First-principles data

| Formula | Space group | Case | Functional | Result | experiment |
|---|---|---|---|---|---|
| orthorhombic V2C | - | - | DFT-PBE | a-axis length 4.547 angstrom; cell length b 5.730 angstrom; lattice parameter c 5.029 angstrom | a = 4.567, b = 5.744, c = 5.026 Å (diffraction, on the paper's own axes) |
| cinnabar-type HgSe | P3221 | - | r2SCAN+D3(BJ) | a-axis length 4.317 angstrom; lattice parameter c 9.808 angstrom; volumetric mass density 8.798 g/cm3; mean distance to the closest neighbouring atom 2.518 angstrom | HgSe (F-43m): density = 8.25 g/cm³ (300 K) |
| MgCd2HgS4 | I-42m, tetragonal | ε_biax = +0.5% in the (001) plane | DFT-r2SCAN | a-axis length 5.855 angstrom; lattice parameter c 11.61 angstrom; volumetric mass density 4.824 g/cm3; mean distance to the closest neighbouring atom 2.490 angstrom; shortest bond length from Hg to its first coordination sphere 2.575 angstrom; longest Hg bond length in the first coordination shell 2.575 angstrom | - |
| Zn7S3Se4 | Imm2, orthorhombic | ε_biax = -0.5% in the (001) plane | DFT-r2SCAN | a-axis length 3.903 angstrom; cell length b 27.36 angstrom; lattice parameter c 5.565 angstrom; volumetric mass density 4.860 g/cm3; mean distance to the closest neighbouring atom 2.377 angstrom; shortest bond length from Se to its first coordination sphere 2.425 angstrom | - |
| BaS3 | P2_12_12, orthorhombic | K(Ba) (10-fold site), 1-in-8 replacement | DFT-r2SCAN | a-axis length 8.442 angstrom; cell length b 10.11 angstrom; lattice parameter c 5.117 angstrom; mean dopant-site bond length (CN = 10) 3.425 angstrom; volume change per atom 0.585 % | - |
| Zr3O | P6322 | Sc substituting for Zr, 1 in 18 | DFT-r2SCAN | a-axis length 5.654 angstrom; lattice parameter c 5.197 angstrom; mean dopant-site bond length (CN = 2) 2.244 angstrom; volume change per atom -0.097 % | - |
| δ-TaN | Fm-3m, cubic | - | rev-vdW-DF2 | a-axis length 4.401 angstrom | a = 4.323 Å (cubic, powder) |
| Na7TaO6 | R3 | - | DFT-r2SCAN | a-axis length 6.393 angstrom; lattice parameter c 15.33 angstrom; volumetric mass density 4.020 g/cm3; mean distance to the closest neighbouring atom 2.148 angstrom | - |
| TiMo3S5Se3 | Cm | In substituting for Mo (site 3 of 3), 1 in 6 | r2SCAN+D3(BJ) | a-axis length 25.64 angstrom; cell length b 3.305 angstrom; lattice parameter c 5.736 angstrom; mean dopant-site bond length (CN = 6) 2.611 angstrom; volume change per atom 3.748 % | - |
| Mg5P8 | C2/m, monoclinic | - | DFT-r2SCAN | a-axis length 6.419 angstrom; cell length b 11.11 angstrom; lattice parameter c 7.027 angstrom | - |
| cubic ZrO2 | Fm-3m | - | rVV10 | a-axis length 5.145 angstrom | a = 5.07 Å (fluorite) |
| ZrOHI | R-3m, rhombohedral | P = 8 GPa | r2SCAN+D3(BJ) | a-axis length 3.557 angstrom; lattice parameter c 31.34 angstrom; volumetric mass density 6.823 g/cm3; mean distance to the closest neighbouring atom 2.280 angstrom; shortest bond length from H to its first coordination sphere 2.072 angstrom; longest H bond length in the first coordination shell 2.303 angstrom | - |
| CrB-type ZrSi | - | uniaxially strained by +1.5% along [100] | DFT-r2SCAN | a-axis length 3.830 angstrom; cell length b 9.930 angstrom; lattice parameter c 3.732 angstrom; volumetric mass density 5.583 g/cm3; mean distance to the closest neighbouring atom 2.590 angstrom; shortest bond length from Si to its first coordination sphere 2.433 angstrom | ZrSi (Cmcm): a = 3.752, b = 9.9, c = 3.749 Å (powder, Debye-Scherrer X-ray diffraction, on the paper's own axes); unstrained ZrSi (B27, Pnma): density = 5.69 g/cm³ (calculated from X-ray cell) |
| UWB4 | Cmmm, orthorhombic | - | DFT-PBEsol | a-axis length 7.313 angstrom; cell length b 9.327 angstrom; lattice parameter c 3.605 angstrom; volumetric mass density 12.56 g/cm3; mean distance to the closest neighbouring atom 1.983 angstrom; shortest bond length from U to its first coordination sphere 2.645 angstrom | - |
| AlInWO6 | P312, trigonal | - | DFT-r2SCAN | a-axis length 5.001 angstrom; lattice parameter c 4.364 angstrom; volumetric mass density 7.408 g/cm3; mean distance to the closest neighbouring atom 1.949 angstrom; shortest bond length from O to its first coordination sphere 1.926 angstrom; longest O bond length in the first coordination shell 2.132 angstrom | - |
| Ba2CuZn3Sn4 | C222 | Al substituting for Sn (site 1 of 3), 1 in 12 | DFT-r2SCAN | a-axis length 6.657 angstrom; cell length b 6.619 angstrom; lattice parameter c 11.23 angstrom; mean dopant-site bond length (CN = 4) 2.706 angstrom; volume change per atom -1.252 % | - |